{"formula": "monoclinic AlCo2NaF8", "sg": "No. 10", "xc": "r2SCAN+U shifted to the HSE06 gap", "onset of direct absorption at 1 per μm [eV]": 5.27, "computed onset above band gap [eV]": 0.06, "onset of direct absorption at 10 per μm [eV]": 7.46, "direct absorption at 589 nm [per μm]": 0.00, "efficiency of an ideal solar cell 0.5 μm thick by direct absorption [%]": 0.0}
{"formula": "tetragonal SnRh12Ti3", "sg": "No. 123", "xc": "r²SCAN", "nearest neighbours (Ti–Rh) [Å]": 2.65, "nearest neighbours (Rh–Rh) [Å]": 2.69, "nearest neighbours (Rh–Sn) [Å]": 2.72}
{"formula": "tetragonal TaPbNO2", "sg": "No. 123", "xc": "SevenNet-l3i5 (machine-learned potential)", "remark": "without LO-TO splitting", "highest zone-center phonon [cm⁻¹]": 541}
{"formula": "single-layer MoSe2 in contact with Co(0001)", "xc": "r2SCAN+rVV10", "unrelaxed work of separation [J/m²]": 1.182, "spacing [Å]": 2.375, "work function of the contact [eV]": 5.002, "change of vacuum level on adding the sheet [eV]": -0.545}
{"formula": "orthorhombic barium metaphosphate", "sg": "No. 19", "xc": "r²SCAN", "powder d [pm/V]": 0.05, "largest d with pump and harmonic polarised alike [pm/V]": 0.08, "Miller ratio [pm/V]": 0.012}
{"formula": "rhombohedral BiSb3", "sg": "No. 160", "xc": "r²SCAN", "magnetic moment [μB per atom]": 0.00}
{"formula": "defect chalcopyrite zinc aluminum selenide", "case": "holes", "xc": "HSE06 + SOC", "highest power factor over relaxation time (300 K) [×10¹⁰ W/(m K² s)]": 15, "highest power factor over relaxation time (600 K) [×10¹⁰ W/(m K² s)]": 40, "highest power factor over relaxation time (900 K) [×10¹⁰ W/(m K² s)]": 55}
{"formula": "rhombohedral Bi2GeTe4", "sg": "No. 166", "xc": "r2SCAN+rVV10", "vibrational free energy (50 K) [meV/atom]": 14, "vibrational free energy (100 K) [meV/atom]": 5, "vibrational free energy (200 K) [meV/atom]": -29, "vibrational free energy (298 K) [meV/atom]": -75, "vibrational free energy (600 K) [meV/atom]": -260, "vibrational free energy (1000 K) [meV/atom]": -566}
{"formula": "BeZn3S2Te2", "sg": "Amm2", "xc": "r²SCAN", "electron effective mass [electron masses]": 0.23}
{"formula": "Sr3Ga2As4", "sg": "C2/c", "xc": "HSE", "computed least direct gap [eV]": 1.46, "computed band gap with spin-orbit coupling [eV]": 1.32}
{"formula": "tetragonal AgBaSF", "sg": "No. 129", "case": "holes", "xc": "r2SCAN + SOC", "Seebeck coefficient at 600 K (doping 1e+18 per cm³) [μV/K]": 693, "Seebeck coefficient at 600 K (doping 1e+19 per cm³) [μV/K]": 495, "Seebeck coefficient at 600 K (doping 1e+20 per cm³) [μV/K]": 296, "Seebeck coefficient at 600 K (doping 1e+21 per cm³) [μV/K]": 104}
{"formula": "CsCl-type lithium aluminide", "xc": "r²SCAN", "shear modulus [GPa]": 27, "Young's modulus [GPa]": 67}
{"formula": "monoclinic ZnH2Se2O6", "sg": "No. 14", "xc": "HSE", "computed band gap [eV]": 5.90}
{"formula": "rhombohedral RhMg2BiO6", "sg": "No. 146", "xc": "r²SCAN", "distance to the next valence band [eV]": 0.19}
{"formula": "ThOTe", "sg": "P4/nmm", "xc": "HSE", "magnetic moment [μB per atom]": 0.00}
{"formula": "orthorhombic CaAs2", "sg": "No. 63", "xc": "r²SCAN", "density [g/cm³]": 4.675, "mean distance to the nearest neighbour [Å]": 2.802, "lattice constant a [Å]": 4.214, "lattice constant b [Å]": 16.79, "lattice constant c [Å]": 3.814, "shortest distance from Ca to another atom [Å]": 3.035}
{"formula": "tetragonal Ir2NiCr", "sg": "No. 139", "xc": "r²SCAN", "formation energy [eV per atom]": -0.11}
{"formula": "orthorhombic AuS2Br", "sg": "No. 20", "xc": "BEEF-vdW", "lowest optical phonon at the zone centre (negative if imaginary) [cm⁻¹]": 29.84}
{"formula": "monoclinic VLiSi2O6", "sg": "No. 14", "xc": "r2SCAN + SOC", "orbital moments (spins along b, V) [μB]": -0.039}
{"formula": "hexagonal Al3Au2CuZr3", "sg": "No. 189", "xc": "r²SCAN", "states at the Fermi level per eV per atom of its element (Zr 4d)": 0.73, "states at the Fermi level per eV per atom of its element (Cu 3d)": 0.086, "states at the Fermi level per eV per atom of its element (Au 5d)": 0.12, "states at the Fermi level per eV per atom of its element (Al 3p)": 0.16}
{"formula": "orthorhombic HfPb2S4", "sg": "No. 55", "xc": "PET-OMAD-S (machine-learned potential)", "formation energy [eV per atom]": -0.99}
{"formula": "monoclinic Pt2NiFe3", "sg": "No. 12", "xc": "r²SCAN", "computed band gap with spin-orbit coupling [eV]": 0.00}
{"formula": "LiNbO3-type lithium tantalate", "case": "substitutional Cd on the Ta site, site fraction 1/8", "xc": "HSE", "computed widest gap near the Fermi level [eV]": 3.430, "computed gap between filled and empty levels [eV]": 0.000, "net spin moment of the cell [μB]": 1, "largest spin moment on one atom [μB]": 0.397, "lab value": "undoped LiTaO3 (near-stoichiometric ferroelectric LiTaO3, R3c): optical gap = 4.7 eV (UV-visible-NIR absorption)"}
{"formula": "rhombohedral LuSF(11-20) surface", "sg": "No. 166", "case": "5.8 Å slab", "xc": "HSE", "computed band gap [eV]": 3.39}